Hg2Cd4S3Se3 in #156, +1.6% isotropic strain within the (0001) plane; HSE; V/N 27.9 Å³/atom
C3H6O in #14; rVV10; V/N 8.1 Å³/atom [experimental value: volume 8.99 Å³/atom (240 K, diffraction)]
pyrite-type manganese ditelluride; GGA-PBEsol; V/N 21.5 Å³/atom [experimental value: volume 27.89 Å³/atom (diffraction)]
GdScO2 in #166, at p = 8 GPa; GGA-PBEsol; V/N 16.0 Å³/atom
AuAsTe in #2; r2SCAN+rVV10; V/N 25.5 Å³/atom
strontium nickelate in #62; MACE-MPA-0 (machine-learned potential) (remark: doubtful); V/N 11.8 Å³/atom
LuIr2 in #227; r²SCAN; V/N 17.3 Å³/atom [experimental value: volume 17.18 Å³/atom (diffraction)]
wurtzite CdSe in P63mc, at 8 GPa; PET-OMat-S (machine-learned potential); V/N 26.2 Å³/atom [experimental value: CdSe (P63mc) at ambient pressure: volume 28.05 Å³/atom (diffraction)]
TiRuZnSn in I-4m2; OFR2; V/N 15.7 Å³/atom
MgTl2ZnF6 in #225; HISS+SOC; V/N 13.9 Å³/atom
YNi7Al4 in #6; HSE; V/N 13.0 Å³/atom
CdBeO2 in #14; r²SCAN; V/N 10.1 Å³/atom